- chalcopyrite LiInSe2: r²SCAN theoretical bandgap energy 2.10 eV; vs experiment: LiInSe2 (orthorhombic, Pna21): band gap 2.86 eV (direct)
- Ge5Te4S (space group Imm2), holes in the valence band: r2SCAN + spin-orbit coupling (remark: The undoped crystal's own electrons and holes change the coefficient by 10 μV/K or more up to 10¹⁹ per cm³ at 600 K and up to 10¹⁹ at 900 K, and the second set's often at heavier doping and lower temperature too. Those values hang on the gap, and on giving electrons and holes the same relaxation time. r2SCAN usually makes a gap too narrow. HSE06 gives these bands a gap of 0.47 eV) Seebeck coefficient α for a doping density of 1e+18/cm³ at 300 K 321 uV/K, Seebeck coefficient α for a doping density of 1e+19/cm³ at 300 K 163 uV/K, Seebeck coefficient α for a doping density of 1e+20/cm³ at 300 K 86 uV/K, Seebeck coefficient α for a doping density of 1e+21/cm³ at 300 K 36 uV/K
- Na2GeTeO6 (space group P-31c): r²SCAN average volume per atom 12.0 Å3/atom; vs experiment: volume 11.96 Å³/atom (diffraction)
- NaMnCl4 (space group C2/c): r2SCAN+U+rVV10 effective mass of electrons in the layer plane 6.5 m_0, electron density-of-states effective mass 6.5 m_0, effective density of states for electrons at T = 300 K 4.1e+20 cm^-3, separation between the lowest conduction band and the next one of the same spin 0.00 eV, mh* 5.3 m_0, effective mass of holes within the layers 5.7 m_0
- normal spinel Mg2TiO4, electron carriers: HSE06 + spin-orbit coupling (remark: The electrons are so heavy that they may hop rather than move in bands, which the calculation assumes) Seebeck coefficient α for a doping density of 1e+18/cm³ at 300 K -818 uV/K, Seebeck coefficient α for a doping density of 1e+19/cm³ at 300 K -620 uV/K, Seebeck coefficient α for a doping density of 1e+20/cm³ at 300 K -423 uV/K, Seebeck coefficient α for a doping density of 1e+21/cm³ at 300 K -240 uV/K
- Pt6GaAl (space group P4/mmm): r²SCAN average Bader volume per Pt atom 17.2 Å3, average Bader volume per Ga atom 10.4 Å3, average Bader volume per Al atom 5.0 Å3
- Nb2GaAl (space group P2_1/m): r²SCAN 3p-projected electron count per Al site in the occupied bands 2.1, occupied Al 3p band center relative to the Fermi level -3.22 eV
- Y3Ni2In3 (space group P-62m), (11-21) slab, outermost layer In, subsurface Y: r²SCAN workfunction 3.78 eV
- K3Ac2BiS6 (space group C2/m): r2SCAN+rVV10 average volume per atom 29.4 Å3/atom
- LaYScAlO6 (space group R3), -0.8% equibiaxial strain in (0001): PBEsol (remark: without LO-TO splitting) highest optical phonon frequency at Γ 725 1/cm
- Nd5Bi3 (space group P6_3/mcm): r2SCAN+rVV10 G 32.5 GPa, Young's modulus E 82.8 GPa, transverse contraction ratio 0.27, ρ_calc 8.86 g/cc, bulk modulus −V(∂P/∂V) 60.8 GPa, AU 0.09
- RbNa2As (space group Fm-3m): PBEsol elastic constant C44 9.64 GPa, Poisson's ratio from the Hill-averaged bulk and shear moduli 0.283, longitudinal sound speed in the polycrystalline material 3.321 km s⁻¹, polycrystalline shear wave velocity 1.826 km s⁻¹, Debye temperature from elastic wave velocities 204.2 K